{"formula": "Y₂SiO₄(CO₃)", "sg": "P1̄", "lab value": "volume 11.40 Å³/atom (diffraction)", "xc": "DFT (r2SCAN)", "average volume per atom [Å3/atom]": 11.4}
{"formula": "MgCuSTe", "sg": "P4/mmm", "case": "at 4.5 GPa", "xc": "SCAN", "average volume per atom [Å3/atom]": 18.6}
{"formula": "half-Heusler TiPdGe", "lab value": "TiPdGe (P-62m): volume 15.52 Å³/atom (293 K, diffraction)", "xc": "DFT (r2SCAN)", "average volume per atom [Å3/atom]": 17.3}
{"formula": "Pd₂Fe₃Co₂", "sg": "Imm2", "xc": "DFT (r2SCAN)", "remark": "doubtful: it relaxed to a cell whose proportions differ from the given one's by over 8%", "average volume per atom [Å3/atom]": 12.8}
{"formula": "Ti3CuN", "sg": "P63/mmc", "xc": "SCAN+rVV10", "average volume per atom [Å3/atom]": 13.2}
{"formula": "Ba₅In₄Sb₆", "sg": "Pmmn", "lab value": "volume 36.12 Å³/atom (120 K, diffraction)", "xc": "r2SCAN+rVV10", "average volume per atom [Å3/atom]": 36.6}
{"formula": "Ge₁₃SiC₂", "sg": "Cm", "case": "-2% uniaxial strain along [001]", "xc": "DFT (PBEsol)", "average volume per atom [Å3/atom]": 19.2}
{"formula": "GeSi4C5", "sg": "Imm2", "xc": "PET-OMAD-S (machine-learned potential)", "average volume per atom [Å3/atom]": 10.6}
{"formula": "U₂N₃H", "sg": "C2/m", "xc": "DFT (r2SCAN)", "average volume per atom [Å3/atom]": 12.5}
{"formula": "NbCo₅", "sg": "Cmmm", "xc": "DFT (PBEsol)", "average volume per atom [Å3/atom]": 11.3}
{"formula": "C₁₈H₁₅NO₃", "sg": "P1̄", "xc": "r2SCAN+rVV10", "average volume per atom [Å3/atom]": 9.2}
{"formula": "ZrNi₅As", "sg": "P4/mmm", "xc": "r2SCAN+rVV10", "average volume per atom [Å3/atom]": 13.0}
{"formula": "wakefieldite (yttrium orthovanadate)", "case": "-2% biaxial strain in the (100) plane", "lab value": "unstrained YVO4 (I41/amd): volume 13.28 Å³/atom (diffraction)", "xc": "DFT (r2SCAN)", "average volume per atom [Å3/atom]": 13.0}
{"formula": "ThOsH₆", "sg": "R3̄m", "case": "at 2 GPa", "xc": "SevenNet-l3i5 (machine-learned potential)", "average volume per atom [Å3/atom]": 8.8}
{"formula": "rhodium triantimonide", "sg": "Im3̄", "lab value": "volume 24.59 Å³/atom (diffraction)", "xc": "DFT (LDA)", "average volume per atom [Å3/atom]": 24.2}
{"formula": "Ba₃AlS₄Cl", "sg": "Pnma", "lab value": "volume 27.31 Å³/atom (296 K, diffraction)", "xc": "DFT (r2SCAN)", "average volume per atom [Å3/atom]": 27.9}
{"formula": "CsNa₂H₃", "sg": "Immm", "xc": "r2SCAN+D3(BJ)", "average volume per atom [Å3/atom]": 19.1}
{"formula": "NbReO6", "sg": "P-1", "xc": "r2SCAN+rVV10", "average volume per atom [Å3/atom]": 12.3}
{"formula": "RbKLi2Se2", "sg": "P4mm", "case": "-3% biaxial strain in the (110) plane", "xc": "r2SCAN+D3(BJ)", "average volume per atom [Å3/atom]": 23.6}
{"formula": "Fe₂Mg₂OTe₃", "sg": "P4̄m2", "case": "spins parallel", "xc": "DFT (PBEsol)", "average volume per atom [Å3/atom]": 22.1}
{"formula": "TaCoSi", "sg": "F4̄3m", "xc": "r2SCANh", "average volume per atom [Å3/atom]": 14.4}
{"formula": "HfNi₄Pt", "sg": "F4̄3m", "xc": "DFT (PBEsol)", "average volume per atom [Å3/atom]": 12.4}
{"formula": "Al₅As₄Sb", "sg": "I4̄m2", "case": "-0.5% uniaxial strain along [001]", "xc": "GFN1-xTB (tight binding)", "average volume per atom [Å3/atom]": 22.4}
{"formula": "HfTiSi", "sg": "P6̄2m", "xc": "DFT (r2SCAN)", "average volume per atom [Å3/atom]": 17.1}